First-principles data

In the lab, CsO3Cl (R3m) shows a volume of 19.67 Å³/atom (298 K, diffraction). Calculations on CsO3Cl (R3m, No. 160) with PBEsol yield a volume per atom of 19.3 Å³ per atom.
Calculations on LiY3Mg3Al2 (P-62m, No. 189) with PBE yield a D_calc of 3.08 g/cm3, a cohesion energy of 3.09 eV atom⁻¹ and a N(EF) of 0.53 per eV per atom.
When CdSe (P63mc) is measured, the band gap is 1.73 eV (bulk). With r2SCAN, we obtain for wurtzite CdSe (P63mc, No. 186) a calculated Eg^dir of 1.129 eV.
Calculations on BeZnS2 (P-4m2, No. 115) with PBE yield a C13 of 49.78 GPa, a C33 of 126.8 GPa, a C44 of 58.43 GPa, a νH of 0.218, a polycrystalline longitudinal elastic wave velocity vl of 6.151 km s⁻¹ and a transverse elastic wave velocity in the polycrystal of 3.695 km s⁻¹.
Calculations on ZrPtAl (Pnma) with r2SCAN yield a D_calc of 9.79 g/cm3, an energy above the lowest-energy combination of other phases of 9 meV per atom, a cohesion energy of 6.12 eV atom⁻¹ and a N(EF) of 0.50 per eV per atom.
With PBEsol, we obtain for Li3As (Fm-3m, No. 225) a calculated Eg^dir of 2.463 eV.
Calculations on Ba2SnSb2 (Immm, No. 71) with isotropic Eliashberg theory in PBEsol yield a superconducting transition temperature from isotropic Eliashberg theory of 2.9 K.
With r2SCAN, we obtain for GeP2 (Pnma, No. 62) a volume per atom of 22.7 Å³ per atom.
Calculations on Zr4Al3C6 (P-6m2, No. 187) with r2SCAN yield a D_calc of 5.31 g/cm3, an energy above the lowest-energy combination of other phases of 107 meV per atom, a cohesion energy of 6.73 eV atom⁻¹ and a N(EF) of 0.17 per eV per atom.
With r2SCAN, we obtain for CsAsBr6 (R-3, No. 148) a calculated band gap of 0.55 eV.
Calculations on Ba2PI (R-3m, No. 166) with BLYP+D3(BJ) yield a heat of formation of -1.91 eV atom⁻¹.
Calculations on NaAlSi2O6 jadeite with HSEsol yield a calculated Eg^dir of 7.108 eV.
With r2SCAN+U, we obtain for CsFe(SO4)2 (P-3) a D_calc of 3.43 g/cm3 and an energy above the lowest-energy combination of other phases of -42 meV per atom.
Calculations on Ba2ZrSnO6 (P4/mmm, No. 123) with r2SCAN yield a heat of formation of -3.05 eV atom⁻¹.
Calculations on an ultrathin sheet of WSeS (C2/m, No. 12) (2 layers) with PET-OMAD-S+D3(BJ) (machine-learned potential) yield a cleavage energy of 0.92 J/m2.
With PBEsol, we obtain for YSn3 (Pm-3m, No. 221) (on the lattice of YIn3) a lowest ω_opt(Γ) (< 0 if imaginary) of 84.68 cm^-1, a λe-ph of 0.845 and an electronic MFP λe (T = 300 K) of 5.504 nm.